DFT results

spinel cobalt chromite [Fd3̄m]
functional: DFT-HSE06
calculated E_g^dir: 3.91 eV
expt.: band gap = 2.5 eV (single crystal, 10 K, optical conductivity onset from reflectivity)

Ca₃AgHf₃F₂₀ [P6₃/m]
functional: DFT-r2SCAN
calculated E_g^dir: 0.96 eV

Sr₃MoO₆ [R3̄]
functional: DFT-HSE06
calculated E_g^dir: 3.92 eV
calculated energy gap including spin-orbit interaction: 3.91 eV

HgCoPu₂O₈ [Cmmm]
functional: r2SCAN+U
calculated E_g^dir: 1.02 eV
calculated energy gap including spin-orbit interaction: 0.90 eV

molybdenum trioxide [P6₃/m]
functional: DFT-HSE06
calculated E_g^dir: 4.45 eV
calculated energy gap including spin-orbit interaction: 4.31 eV
expt.: MoO3 (Pnma): band gap = 2.9 eV; MoO3 (orthorhombic alpha-MoO3, Pnma): smallest direct gap = 3.2 eV (nanostructure, diffuse reflectance spectroscopy)

C24H34O2S2 [P-1]
functional: DFT-HSE06
calculated E_g^dir: 3.85 eV
calculated energy gap including spin-orbit interaction: 3.79 eV

indium manganite [P6₃cm]
functional: DFT-HSE06
calculated E_g^dir: 2.49 eV

KAuPuS₃ [Cmcm]
functional: r2SCAN+rVV10
calculated E_g^dir: 0.60 eV
calculated energy gap including spin-orbit interaction: 0.26 eV

Zn₂AlCr₃S₈ [R3̄m]
functional: DFT-HSE06
calculated E_g^dir: 2.54 eV

LiGdTe₂ [P3m1]
functional: DFT-HSE06
calculated E_g^dir: 2.66 eV
calculated energy gap including spin-orbit interaction: 1.50 eV

Cs₂Hg₆S₇ [P4₂nm], on the r2SCAN+rVV10 structure
functional: HISS
calculated E_g^dir: 1.91 eV
expt.: band gap = 1.61 eV

SrZnOsO₅ [P1̄]
functional: DFT-HSE06
calculated E_g^dir: 1.06 eV